Calculated properties

[HSE06] Sr₂InTaO₆ (I4/m), Mg-on-In substitution (Mg_In) (remark: The perfect crystal gains by a distortion that a defect or a carrier set off in another calculation, so it is probably unstable at 0 K, and these numbers are for the undistorted form): transition level above valence band (+1/-1) = 0.91 eV, transition level below conduction band (+1/-1) = 4.99 eV
[r2SCAN+U+rVV10] Fr2AgMoCl6 (Fm-3m): energy above hull = 0.0 meV/atom, density = 5.11 g/cm³, formation energy with spin-orbit coupling = -1.623 eV/atom
[PBEsol] PuSi (Fm3̄m) (remark: not the ground state): net moment = 2.41 μB/atom; vs measured: PuSi (Pnma): saturation moment per atom = 0.165 μB (saturation magnetisation)
[r2SCAN] Ba₃SrO₄ (Cmmm): bulk modulus = 79 GPa
[SevenNet-0 (machine-learned potential)] Y₃Co₇Ir₂ (R3̄m) (remark: doubtful: the cell is unstable against strain in DFT): elastic constant C44 = 35.70 GPa, Poisson's ratio (Hill average) = 0.391, longitudinal speed of sound in a polycrystal = 4.085 km/s, transverse speed of sound in a polycrystal = 1.731 km/s, elastic Debye temperature = 236.8 K
[r2SCAN+rVV10] Ba2SiTe2Se2 (P21/m), at 600 K: lattice thermal conductivity within one 100 nm grain (a) = 0.44 W/(m K), lattice thermal conductivity within one 100 nm grain (b) = 0.63 W/(m K), lattice thermal conductivity within one 100 nm grain (c) = 0.49 W/(m K)
[r2SCAN+rVV10] In₃Te (R3̄m): mean Bader charge (In) = 0.23 e, mean Bader charge (Te) = -0.70 e
[r2SCAN] LaRhAuAl2 (P4/nmm): colour CIELAB (L*) = 78, colour CIELAB (a*) = 0.00, colour CIELAB (b*) = 1, colour CIELAB (C*) = 1
[r2SCAN with HSE06 band edges] LiGaW₂O₈ (P2/c), N-on-O substitution (N_O), 4g (0.39, 0.12, 0.91), in the defect's most favourable growth limit (remark: further charges may be stable): formation energy with Fermi level in mid gap = 2.78 eV
[PBEsol] Hg₂OTe (I4̄2d): lowest optical phonon at the zone centre (negative if imaginary) = 15.82 cm⁻¹
[r2SCAN+rVV10] Bi3SbTe6 (R-3m): vibrational free energy (50 K) = 13 meV/atom, vibrational free energy (100 K) = 4 meV/atom, vibrational free energy (200 K) = -31 meV/atom, vibrational free energy (298 K) = -78 meV/atom, vibrational free energy (600 K) = -265 meV/atom, vibrational free energy (1000 K) = -575 meV/atom
[PBEsol] Mo₂Ni₁₁PdZn₂ (I4/mmm): energy of formation = -0.13 eV/atom
[r2SCAN+rVV10] film of RuO₂(110) on Ge₂Sb₂Te₅(0001) (remark: this method failed a lab check: work of separation): work of separation = 0.49 J/m²
[LDA] PbWO₃ (Pm3̄m): density of states within about 0.2 eV of the Fermi level = 0.394 states/eV per atom
[r2SCAN] Cu₂CoSnS₄ (I4̄2m), 300 K: lattice thermal conductivity (a) = 10 W/(m K), lattice thermal conductivity (b) = 10 W/(m K), lattice thermal conductivity (c) = 9.6 W/(m K); vs measured: thermal conductivity = 4.2 W/(m K) (polycrystal, 97% dense, 298 K, laser flash with Dulong-Petit heat capacity)
[r2SCAN+U] K₂Sr₃Mn₂(P₂O₇)₃ (P2₁): electrons per atom (filled shells, O 2p) = 5.1, band centre from the valence band top (filled shells, O 2p) = -3.69 eV
[r2SCAN] SrScOsO₆ (P312), 189Os Mössbauer resonance: isomer shift against a source of ¹⁸⁹Ir (Os) = -1.86 mm/s
[r2SCAN] Ca₂AgZn₂ (C2/c): mean Bader basin volume (Ca) = 15.7 Å³, mean Bader basin volume (Ag) = 31.9 Å³, mean Bader basin volume (Zn) = 25.9 Å³
[r2SCAN+rVV10] RbGeTaS₅ (P1̄): bulk over shear modulus = 1.65, longitudinal sound speed = 3.22 km/s, transverse sound speed = 1.87 km/s, mean sound speed = 2.07 km/s, Debye temperature = 212 K, minimum lattice thermal conductivity = 0.46 W/(m K)
[r2SCAN+U] CsK₂YbCr₂O₈ (Cm): electrons per atom (filled shells, Yb 4f) = 13.2, band centre from the Fermi level (filled shells, Yb 4f) = -1.54 eV, electrons per atom (filled shells, Cr 3d) = 3.9, band centre from the Fermi level (filled shells, Cr 3d) = -5.24 eV, electrons per atom (filled shells, O 2p) = 4.9, band centre from the Fermi level (filled shells, O 2p) = -4.18 eV
[r2SCAN] Sr₅V₃O₁₂(O₂) (P6₃/m): energy above hull = 0.0 meV/atom, cohesive energy = 5.79 eV/atom, density = 4.17 g/cm³
[EAM (force field)] Ta₃W₂ (I4/mmm): bulk modulus = 229 GPa; vs measured: Ta0.6W0.4 (alloy, Im-3m): bulk modulus = 237.9 GPa (298 K, ultrasonic pulse superposition)
[r2SCAN+U shifted to the HSE06 gap] KCo(CO3)(PO4) (P-1): computed onset above band gap = 0.09 eV, onset of direct absorption at 10 per μm = 2.69 eV, direct absorption at 589 nm = 0.00 per μm, efficiency of an ideal solar cell 0.5 μm thick by direct absorption = 11.0 %
[HSE06] (111) yellow TlI surface, terminated by Tl over I, from the bulk band edges: surface ionization energy = 5.76 eV; vs measured: TlI (Cmcm): surface ionisation energy = 5.6 eV (p-type)
[r2SCAN+rVV10] Sr4SbPO (I4mm): energy above hull = 2 meV/atom, cohesive energy = 4.25 eV/atom, density = 4.33 g/cm³, formation energy with spin-orbit coupling = -1.825 eV/atom
[LDA] B₄C (Cm): electronic permittivity = 7.01
[PBEsol] chalcopyrite AgGaS2 (I-42d): onset of strong absorption (10 per μm) = 2.448 eV, reflectance at 589 nm = 26.67 %, refractive index at 589 nm = 3.108, extinction coefficient at 589 nm = 0.276, refractive index at 193 nm = 2.415, extinction coefficient at 193 nm = 1.888; vs measured: refractive index = 2.32 (chalcopyrite)
[r2SCAN] Si₅O(PO₄)₆ (R3̄): specific heat at 300 K = 0.716 J/(g K)
[r2SCAN+rVV10 with HSE06 band edges] I4/mcm Nb5Ge3(110) on Ima2 Ca2Al2O5(010) (remark: this method failed a lab check: a barrier's change between two metals on one substrate): electron barrier = 1.13 eV, hole barrier = 4.16 eV
[r2SCAN] ThCr2Si2-type SmIr₂Si₂: rms displacement at 298 K (Sm, c) = 0.065 Å, rms displacement at 298 K (Sm, perpendicular to c) = 0.068 Å, rms displacement at 298 K (Ir, c) = 0.063 Å, rms displacement at 298 K (Ir, perpendicular to c) = 0.050 Å, rms displacement at 298 K (Si, c) = 0.063 Å, rms displacement at 298 K (Si, perpendicular to c) = 0.062 Å
[AM05] Hf₂Cr₃Si (P6₃/mmc), La-on-Hf substitution (La_Hf), on 1 of 12 sublattice sites: density of states within about 0.4 eV of the Fermi level = 0.921 states/eV per atom
[r2SCAN+rVV10] Cs₂K₂BeAs₂ (R3̄m): mean electron mass = 0.36 m_e